cubic ScLaNi$_{4}$ in F$\bar{4}$3m
functional: r²SCAN+rVV10
DOS near E$_{F}$ (about ±0.2 eV): 0.470 states/eV per atom

delta′-NbN in P63/mmc, +1% biaxial strain in the (11-20) plane
functional: HSE06
DOS near E$_{F}$ (about ±0.2 eV): 0.127 states/eV per atom
strain energy: 4.721 meV atom⁻¹
direction-averaged in-plane stress σ$_{ip}$ (positive for tension): 7.275 GPa

Fe6CSi2 in P-62m, spins ferromagnetic
functional: HSE06
DOS near E$_{F}$ (about ±0.2 eV): 0.210 states/eV per atom
spin polarization P close to the Fermi level: 31.72 %
maximum site-projected spin moment: 2.726 μ_B

rhombohedral EuAg$_{4}$Sb$_{2}$ in R$\bar{3}$m
functional: LDA+U+SOC
DOS near E$_{F}$ (about ±0.2 eV): 0.192 states/eV per atom
maximum site-projected spin moment: 6.702 μ_B
maximum absolute m$_{orb}$ over all atomic sites: 0.028 μ_B

Ti4Ru5Al in P4/mmm, -2.4% uniaxial strain along [100]
functional: r2SCAN
DOS near E$_{F}$ (about ±0.2 eV): 0.228 states/eV per atom
strain energy: 11.18 meV atom⁻¹
uniaxial stress (tension positive): -10.10 GPa

monoclinic Cu$_{2}$ZnSnSeTe$_{3}$ in Cm
functional: r²SCAN-L
DOS near E$_{F}$ (about ±0.2 eV): 0.069 states/eV per atom

orthorhombic argentic fluoride (AgF$_{2}$) in Cmce
functional: optB88-vdW
remark: doubtful: a missing or small moment may come from starting with too little spin, or none
DOS near E$_{F}$ (about ±0.2 eV): 0.695 states/eV per atom

L12 Fe$_{3}$Pt
functional: r²SCAN+SOC
DOS near E$_{F}$ (about ±0.2 eV): 0.967 states/eV per atom
maximum site-projected spin moment: 3.058 μ_B
maximum absolute m$_{orb}$ over all atomic sites: 0.087 μ_B
experimental value: ordered moment = 2.7 μB (for Fe)

trigonal GaAl$_{3}$N$_{3}$Sb in P3m1, 2D form, 2-layer-thick film
functional: HSE06
remark: doubtful
DOS near E$_{F}$ (about ±0.2 eV): 0.114 states/eV per atom

orthorhombic NbVN$_{2}$ in Imm2, +2.4% [001] uniaxial strain, lateral dimensions fixed
functional: WC
DOS near E$_{F}$ (about ±0.2 eV): 0.166 states/eV per atom
average Fermi velocity: 2.615 10⁵ m/s

L12 NbRu$_{3}$, under uniaxial strain of +2% in the [001] direction
functional: SCAN+rVV10
DOS near E$_{F}$ (about ±0.2 eV): 1.017 states/eV per atom
average Fermi velocity: 5.112 10⁵ m/s
strain energy: 5.067 meV atom⁻¹
uniaxial stress (tension positive): 5.818 GPa

MgIr4Zn2Ga in P4/mmm
functional: LDA
DOS near E$_{F}$ (about ±0.2 eV): 0.605 states/eV per atom

Sc4Pt2CuZn, (11-20) film, about 9 Å thick ({110} on the underlying cubic axes), with Ni for the outermost Cu
functional: WC
DOS near E$_{F}$ (about ±0.2 eV): 0.798 states/eV per atom

hexagonal caesium graphite (CsC$_{8}$) in P6/mmm
functional: optB86b-vdW
DOS near E$_{F}$ (about ±0.2 eV): 0.216 states/eV per atom

tetragonal NbAg$_{4}$ in I4/m, (001) in-plane biaxial strain of -3%
functional: PBEsol
DOS near E$_{F}$ (about ±0.2 eV): 0.786 states/eV per atom
strain energy: 13.84 meV atom⁻¹
direction-averaged in-plane stress σ$_{ip}$ (positive for tension): -5.341 GPa

rhombohedral Ba$_{2}$NiP in R3m, (11$\bar{2}$0) face, 8.2-Å-thick slab
functional: mBEEF
DOS near E$_{F}$ (about ±0.2 eV): 0.426 states/eV per atom

orthorhombic BaAuGa$_{2}$ in Cmcm, (001) face, 3.6-Å-thick slab
functional: HSE06
DOS near E$_{F}$ (about ±0.2 eV): 0.836 states/eV per atom

BaZn2AlGe in Imm2
functional: r2SCAN
DOS near E$_{F}$ (about ±0.2 eV): 0.268 states/eV per atom
orientationally averaged unscreened plasma frequency: 3.993 eV
bulk resistivity × MFP, directional mean: 22.77 10⁻¹⁶ Ω m²

YTa2Si2C in P4/mmm, on the lattice of YMo2Si2C
functional: r2SCAN
DOS near E$_{F}$ (about ±0.2 eV): 0.389 states/eV per atom
orientationally averaged unscreened plasma frequency: 3.530 eV
in-plane Drude plasma frequency: 3.775 eV
intraband plasma frequency ω$_{p}$ (E ∥ c): 2.983 eV
bulk resistivity × MFP, directional mean: 18.69 10⁻¹⁶ Ω m²
in-plane ρλ product: 16.25 10⁻¹⁶ Ω m²

cubic ruthenium monosilicide (RuSi) in Fm$\bar{3}$m
functional: LDA
DOS near E$_{F}$ (about ±0.2 eV): 0.410 states/eV per atom

orthorhombic Sc$_{2}$GaSb in Cmcm, under uniaxial strain of -3.6% in the [001] direction
functional: PBEsol
DOS near E$_{F}$ (about ±0.2 eV): 0.534 states/eV per atom
strain energy: 7.217 meV atom⁻¹
uniaxial stress (tension positive): -2.818 GPa

orthorhombic Ir$_{3}$Co$_{2}$ in Cmmm
functional: r2SCAN
DOS near E$_{F}$ (about ±0.2 eV): 0.907 states/eV per atom
spin polarization P close to the Fermi level: -11.13 %
maximum site-projected spin moment: 2.053 μ_B

monoclinic HfZrAg$_{8}$ in C2/m, under uniaxial strain of +1.2% in the [100] direction
functional: PBEsol
DOS near E$_{F}$ (about ±0.2 eV): 0.421 states/eV per atom
strain energy: 0.839 meV atom⁻¹
uniaxial stress (tension positive): 1.334 GPa

MnFe in C2/m
functional: WC
DOS near E$_{F}$ (about ±0.2 eV): 1.150 states/eV per atom
average Fermi velocity: 3.220 10⁵ m/s